With BLYP, we obtain for chromium(III) fluoride (R-3c) an a-axis length of 5.221 Å and a cell length c of 13.373 Å. Experiment gives it a = 4.986, c = 13.214 Å (time-of-flight neutron powder diffraction).

With DFT (r2SCAN), we obtain for NiRh3Ga4 (Fmmm) a plasma frequency of 5.58 eV, a vF,rms of 6.57 ×10⁵ m/s, a resistivity–mean free path product (ρλ) of 11.2 ×10⁻¹⁶ Ω m², a lowest Drude plasma frequency of 4.19 eV, a largest principal plasma frequency of 7.05 eV and a product of bulk resistivity and mean free path (ρ0λ) along the optimal axis of 6.93 ×10⁻¹⁶ Ω m².